Calculated properties

cubic intermetallic Y₆Mg₂₃Au [Fm-3m, #225] by r²SCAN -> computed bandgap 0.00 eV
ErCo2Ge2 [I4/mmm] by r²SCAN (remark: 4f levels left out) -> computed bandgap 0.00 eV
orthorhombic ordered Si₀.₅Ge₀.₅ [Fmmm, #69], under 2 GPa by M06-SX -> computed bandgap 0.29 eV; vs experiment: Si0.5Ge0.5 (alloy, amorphous): optical gap = 1.45 eV (film, hydrogenated a-Si,Ge:H, about 50 at.% Ge, glow discharge, Tauc plot)
orthorhombic Cs₂KU₂O₇ (cesium potassium uranium oxide) [Cmcm, #63] by HSE -> computed bandgap 2.84 eV
orthorhombic CaSbNO₂ [Ima2, #46] by HSE -> computed bandgap 1.63 eV
monoclinic MgIn₂O₄ (magnesium indium oxide) [P2₁/m, #11] by HSE -> computed bandgap 2.97 eV
tetragonal Ag₂PbSiO₄ [I-4, #82], under 12 GPa by GW (G₀W₀@PBEsol) -> computed bandgap 1.96 eV
PbSb2O6-type CaSb₂O₆ by evGW0@r2SCAN -> computed bandgap 5.70 eV; vs experiment: band gap = 3.6 eV (layered structure)
monoclinic AlPO₄ [P2₁, #4] by r²SCAN -> computed bandgap 6.29 eV; vs experiment: AlPO4 (phase not stated): optical gap = 8.1 eV
FeS [P63/mmc] by HSE (remark: doubtful) -> computed bandgap 1.06 eV; vs experiment: FeS (hexagonal troilite, P-62c): band gap = 0.04 eV
cubic intermetallic Pd₂AuZn [Fm-3m, #225] by r2SCAN+SOC -> computed bandgap 0.00 eV
tetragonal YIn₄P₅ (yttrium indium phosphide) [I-4m2, #119] by HSE -> computed bandgap 1.40 eV
cubic YPt₄Ge₁₂ (yttrium platinum germanide) [Im-3, #204] by r²SCAN -> computed bandgap 0.00 eV
tetragonal KLiU₂S₅ (potassium lithium uranium sulfide) [I4/mcm, #140] by r²SCAN -> computed bandgap 0.65 eV
ThOI2 [R3m] by revM11 -> computed bandgap 7.45 eV
ilmenite CdTiO₃ [R-3, #148] by HSE06+D3 -> computed bandgap 4.75 eV; vs experiment: CdTiO3 (R-3): band gap = 4.0 eV (film, 151.04 nm, UV-Vis transmission)
orthorhombic intermetallic WIr₂Al₈ [Immm, #71] by r2SCAN+SOC -> computed bandgap 0.00 eV
orthorhombic Sc₂Se₃ (scandium selenide) [Pnma, #62], (001) plane strained biaxially by +1.5% by HSE -> computed bandgap 0.93 eV; vs experiment: unstrained Sc2Se3 (Fddd): band gap = 2.13 eV
orthorhombic ordered Sc₃Te₀.₅Se₀.₅ [Amm2, #38], +3% biaxial strain in (001), no Poisson relaxation by r²SCAN -> computed bandgap 0.00 eV
tetragonal In₂SiTe [I-42d, #122] by HSE06+D3 -> computed bandgap 1.27 eV
trigonal Ga₃NPSb [P3m1, #156], [0001]–[11-20] shear strain: +1.5% by HSE -> computed bandgap 0.00 eV
Gd2GeO5 [C2/c] by r²SCAN -> computed bandgap 4.53 eV
monoclinic BaLaZrN₃ (barium lanthanum zirconium nitride) [P2₁/m, #11] by r²SCAN -> computed bandgap 1.17 eV
monoclinic TlTe₂ (thallium telluride) [C2/m, #12] by GGA-PBEsol -> computed bandgap 0.00 eV
monoclinic C₂F₃N [P2₁/c, #14], under 1.5 GPa by rVV10 -> computed bandgap 6.53 eV
orthorhombic CsPbIBr₂ [Pmn2₁, #31] by GGA-PBEsol -> computed bandgap 2.60 eV
cubic Zr₃As₄ (zirconium arsenide) [I-43d, #220], -2.4% strain applied along the [001] axis by MS-PBEl -> computed bandgap 0.00 eV
monoclinic TiReMoS₃Se₃ [Cm, #8] by HSE06+D3(BJ) -> computed bandgap 0.00 eV
monoclinic CrPO₄·H₂O [C2/c, #15] by HSE -> computed bandgap 4.03 eV
tetragonal Tc(CO)₃(OH)·H₂O [I-4, #82] by r2SCAN+rVV10 -> computed bandgap 3.27 eV
monoclinic NaFeUN₃ (sodium iron uranium nitride) [P2₁/m, #11] by HSE -> computed bandgap 2.28 eV
rhombohedral ordered CdSe₀.₅Te₀.₅ [R3m, #160], +2% strain applied along the [0001] axis by r2SCAN+rVV10 -> computed bandgap 0.51 eV